- gadolinium sesquichloride in C2/m: GGA-PBE mean atomic volume 29 A^3/atom [experiment: volume = 26.74 Å³/atom (diffraction)]
- cristobalite-type boron orthophosphate in I-4, +2% isotropic strain within the (100) plane: r²SCAN hole eff. mass (directional harmonic avg.) 3.787 m_e, strain energy per atom 4.658 meV atom⁻¹, mean in-plane stress σ∥ (positive = tensile) 4.172 GPa
- Zn₃FeSe₄ in P-4m2, transition: Néel: PBE force theorem, mean field Néel temperature in the mean-field approximation (force theorem) 565 K
- WTiN in Pmn2₁: GGA-PBEsol (remark: without LO-TO splitting) highest phonon wavenumber at q = 0 (without LO–TO splitting) 631 cm-1
- WGeSi in Fdd2: r²SCAN mass density 11.08 g/cm3, average nearest-neighbour interatomic distance 2.624 Å, lattice constant a 4.662 Å, cell length b 9.046 Å, c lattice constant 8.088 Å, mean W-site bond distance (CN = 10) 2.671 Å
- orthorhombic Li₃CrF₆: r2SCAN+U (remark: the magnetic order is undecided) net magnetization 0.0 μB/atom
- LuCu₃S₃ in R-3: r²SCAN net magnetization 0.0 μB/atom
- CsSnBrCl₂ in P2₁/c: r2SCAN+rVV10 mass density 3.86 g/cm3, ΔE vs. competing phases 2 meV atom⁻¹, cohesive energy (E_coh) 3.27 eV/atom
- SrHCl in P4/nmm: r2SCAN, Reuss's bound at 300 K r2SCAN Reuss-averaged bulk modulus at 300 K 38 GPa
- InBPSb in R3m: r2SCAN+rVV10 aggregate shear-wave velocity VS 3.031 km s⁻¹, θD from the mean sound velocity 358.8 K
- ZrNi2Pt in Cmcm: phonons alone in r2SCAN, at 300 K mean free path of conduction electrons at 300 K with the r2SCAN meta-GGA 37.3 nm
- Ba₃Fe₂O₇ in Pm: r2SCAN+U net magnetization 0.0 μB/atom
- rocksalt strontium monotelluride, +3.6% (111) biaxial strain, out-of-plane dimension fixed: GLLB-SC calculated minimum direct energy gap 4.166 eV [experiment: unstrained SrTe (Fm-3m): smallest direct gap = 3.6 eV (optical spectroscopy)]
- BaPt₄Se₆ in C2/m: HSE calculated minimum direct band gap 1.11 eV
- BaCrO3 in P63/mmc: r2SCAN+rVV10 (remark: the magnetic order is undecided) maximum local magnetic moment 1.67 Bohr magnetons, volume magnetization μ0M 0.35 T, abs(P(EF)) 100 %, energy by which FM order is favored over the best competing order 4 meV per magnetic atom
- MgZnO₂ in P3m1: HSE06@PBE calculated bandgap energy 3.6 eV [experiment: MgZnO2 (alloy, P63mc): band gap = 4.5 eV (film)]
- InGaO₃ in R-3: r²SCAN mass density 6.94 g/cm3, cohesive energy (E_coh) 4.68 eV/atom
- GaAs–AlAs alloy (30% AlAs) doped with Be to 10^19.75 cm⁻³ and grown at 900 °C at anion share 0.6: VASP (PBEsol with hybrid band edges) supersaturation expressed as a chemical potential difference -0.103 eV
- KNaAg₃F₅ in I4mm: r2SCAN+U formation energy per atom -1.8 eV/atom
- anticotunnite disodium sulfide: r2SCAN+rVV10 mass density 2.07 g/cm3, ΔE vs. competing phases 29 meV atom⁻¹, cohesive energy (E_coh) 3.02 eV/atom [experiment: Na2S (Fm-3m): density = 1.86 g/cm³ (printed as specific gravity), cohesive energy = 208 kcal/mol (298 K)]
- (100)-oriented Pb₃S₂Se surface in Imm2, 8.6 Å thick: PET-OMAD-S (machine-learned potential) (remark: doubtful) surface energy γ 0.3 J/m²
- Ca₅Pt₂Sn in I4/mcm: r²SCAN calculated bandgap energy 0.0 eV
- Ca₂MnIrO₆ in P2₁/c: r²SCAN maximum local magnetic moment 2.64 Bohr magnetons, volume magnetization μ0M 0.21 T, abs(P(EF)) 100 %, energy by which FM order is favored over the best competing order 25 meV per magnetic atom
- LiSrPo₃ in Cmcm: r2SCAN+rVV10 mass density 7.34 g/cm3, ΔE vs. competing phases 40 meV atom⁻¹, cohesive energy (E_coh) 3.15 eV/atom, electronic density of states at the Fermi level N(EF) 0.14 per eV per atom